| Crystal | Symmetry | System | measured | Functional | Bulk modulus [GPa] |
|---|---|---|---|---|---|
| ordered Sn0.5Ge0.5Se2 | I-4 | - | - | GGA-PBEsol | 16 |
| AuCu3-type ScPd3 | - | - | - | GGA-PBEsol | 169 |
| layered perovskite NaLaTiO4 | - | - | - | r2SCAN meta-GGA | 123 |
| Ga2NP | R3m | - | - | GGA-PBEsol | 111 |
| antifluorite rubidium monoxide | Fm-3m | - | - | GGA-PBE | 23 |
| Ta7W | Im-3m | - | - | PET-OMAD-S (machine-learned potential) | 187 |
| wurtzite GeC | P63mc | started as wurtzite | - | GGA-PBEsol | 186 |
| AuCuSn2 | P-3m1 | - | - | MACE-MPA-0 (machine-learned potential) | 73 |
| TiNbCN | Pmm2 | - | - | MACE-MPA-0 (machine-learned potential) | 275 |
| B2 YCu | - | - | bulk modulus 70.5 GPa (single crystal, from single-crystal elastic constants) | GGA-PBEsol | 79 |
| IrZn | R-3m | - | - | r2SCAN meta-GGA | 233 |
| A-lanthana | - | at 6 GPa | La2O3 (P-3m1): bulk modulus 113 GPa (powder, high-pressure equation of state) | GGA-PBEsol | 147 |
| ordered CdTe0.25S0.75 | Cm | - | - | PET-OMAD-S (machine-learned potential) | 53 |
| TaMoC2 | P-3m1 | - | - | PET-OMAD-S (machine-learned potential) | 320 |
| NdThRu3Si3 | P4/nmm | - | - | r2SCAN meta-GGA | 122 |
| hexagonal nickel(II) telluride | - | - | bulk modulus 103 GPa | GGA-PBE | 101 |
| Nb4N5 | I4/m | - | - | GGA-PBE | 273 |
| HfZrCO | P4/mmm | - | - | r2SCAN meta-GGA | 238 |
| AgAl3 | Cmmm | - | - | PET-OMAD-S (machine-learned potential) | 89 |
| antifluorite lithium telluride | - | - | - | DFT-LDA | 30 |
| Ti6PdSb2 | P-62m | - | - | r2SCAN meta-GGA | 130 |
| MoNiBe | Cmcm | - | - | r2SCAN meta-GGA | 236 |
| Sc4B5C3 | Pmm2 | - | - | GGA-PBE | 217 |
| SnGeSi4 | I-4m2 | - | - | GGA-PBEsol | 77 |
| AgCuRu | P3m1 | - | - | GGA-PBEsol | 193 |
| ZnCdC2O6 | R-3 | - | - | PET-OMAD-S (machine-learned potential) | 114 |
| Al2NP | R-3m | - | - | r2SCAN meta-GGA | 158 |
| antifluorite potassium hexachloroplatinate(IV) | - | - | - | r2SCAN meta-GGA | 18 |
| ReCoAl2 | Fm-3m | - | - | r2SCAN meta-GGA | 204 |
| UCo4B4 | P42/nmc | nonmagnetic calculation | - | r2SCAN meta-GGA | 273 |
| sodium tetrahydrogallate | Cmcm | - | - | r2SCAN meta-GGA | 16 |
| YInN2 | P3m1 | - | - | MACE-MPA-0 (machine-learned potential) | 111 |